First-principles data

Q: What does LC-ωPBE give for Tl4Nb2S11 [P-1] (geometry optimized at the r²SCAN+rVV10 level)?
A: The calculated E_g (direct) is 6.46 eV.

Q: What does HSE give for Na3TlCl4 [Pmmm]?
A: The calculated E_g (direct) is 3.85 eV, the calculated fundamental gap including spin–orbit effects is 3.45 eV and the calculated E_g^dir (with SOC) is 3.60 eV.

Measurements on BiGaTeO6 (P312) find a band gap of 3.49 eV (298 K, UV-vis diffuse reflectance).
Q: What does HSE give for BiGaTeO6 [P312]?
A: The calculated E_g (direct) is 3.75 eV, the calculated fundamental gap including spin–orbit effects is 2.98 eV and the calculated E_g^dir (with SOC) is 3.01 eV.

Task: estimate the HSE result for CsGdMgSe3 [Cmcm].
Answer: calculated E_g (direct) 3.37 eV

Task: estimate the HSE06, corrected for spin-orbit coupling result for CdSb (cadmium antimonide) [Pbca].
Answer: calculated E_g (direct) 0.75 eV

Task: estimate the HSE result for BaHo2CuO5 [Pnma] (remark: 4f levels left out).
Answer: calculated E_g (direct) 3.75 eV

Task: estimate the r2SCAN+rVV10 result for KTmCdBr6 [P-31c] (remark: 4f levels left out).
Answer: calculated E_g (direct) 4.06 eV

Task: estimate the HSE result for ZrHTeI [R3m].
Answer: calculated E_g (direct) 2.38 eV, calculated fundamental gap including spin–orbit effects 1.61 eV and calculated E_g^dir (with SOC) 2.14 eV